DFT results

a-Nb12.9Al12.2La9.8O65.2 | r2SCAN+rVV10 (remark: a learned potential made the glass) | electronic dielectric constant 3.93 | static dielectric constant 18.8
YAgSnSe3 (space group Cmcm) | r2SCAN shifted to the HSE06 gap | refractive index at 589 nm (along a) 4.09 | refractive index at 589 nm (along b) 3.97 | refractive index at 589 nm (along c) 3.72
Rb8Sb2S (space group Immm) | r2SCAN+rVV10 | mean Bader basin volume (Rb) 32.5 Å³ | mean Bader basin volume (Sb) 71.2 Å³ | mean Bader basin volume (S) 50.6 Å³
Fm-3m Au(111) on Pnma Ca2Ge(011), fit 2 | r2SCAN+rVV10 with HSE06 band edges (remark: this method failed a lab check: a barrier's change between two metals on one substrate) | electron barrier 0.835 eV | hole barrier -0.140 eV
CsCl-type PdLu (space group Pm-3m) | PBEsol | volume 19.5 Å³ per atom; vs measured: volume = 20.04 Å³/atom (diffraction)
AuPtAgO4 (space group Imma) | r2SCAN | wavelength (dip in reflectance) 590 nm | reflectance (dip in reflectance) 23 %
VNbSi4 (space group P2) | r2SCAN | nearest neighbours (Si–Si) 2.46 Å | nearest neighbours (V–Si) 2.49 Å | nearest neighbours (Nb–Si) 2.57 Å
α-gallium(III) nitride, Fe(i) defect | HSE06 (remark: further charges may be stable) | zero phonon line (hole capture at charge +1) 1.94 eV | relaxation energy (hole capture at charge +1) 0.69 eV | mean phonon energy (hole capture at charge +1) 69 meV | lower bound on the Huang Rhys factor (hole capture at charge +1) 9.9 | classical barrier to nonradiative capture (hole capture at charge +1) 0.57 eV | emission peak if radiative (hole capture at charge +1) 1.25 eV
anhydrous carnotite (VUKO6) | r2SCAN | elastic constant (C44) 36.0 GPa | elastic constant (C55) 17.2 GPa | elastic constant (C66) 14.2 GPa | elastic constant (C15) -7.5 GPa | elastic constant (C25) -11.2 GPa | elastic constant (C35) -27.4 GPa
beryllium telluride (space group R-3m) | r2SCAN+rVV10 | theoretical band gap 2.19 eV; vs measured: BeTe (zinc blende, F-43m): band gap = 2.8 eV (300 K, indirect, optical reflection)
ZnInGaO4 (space group Cmcm) | r2SCAN | mean Bader basin volume (Zn) 10.6 Å³ | mean Bader basin volume (In) 11.4 Å³ | mean Bader basin volume (Ga) 8.7 Å³ | mean Bader basin volume (O) 13.1 Å³
Bi4Te5Se (space group C2/m), p-type transport | HSE06 + SOC | Seebeck coefficient at 300 K (doping 1e+18 per cm³) -22 μV/K | Seebeck coefficient at 300 K (doping 1e+19 per cm³) -21 μV/K | Seebeck coefficient at 300 K (doping 1e+20 per cm³) -15 μV/K | Seebeck coefficient at 300 K (doping 1e+21 per cm³) 36 μV/K